Calculated properties

compound  symmetry  method  estimated energy of Ce³⁺'s 5d-4f emission [eV]
Y2Be2SiO7  P21, monoclinic  an estimate of Ce³⁺'s light (r²SCAN+U ΔSCF and a learned potential's force constants, scaled to measurement)  2.91
LiBaMgAlGeN4  I-4, tetragonal  an estimate of Ce³⁺'s light (PBEsol ΔSCF and a learned potential's force constants, scaled to measurement)  2.07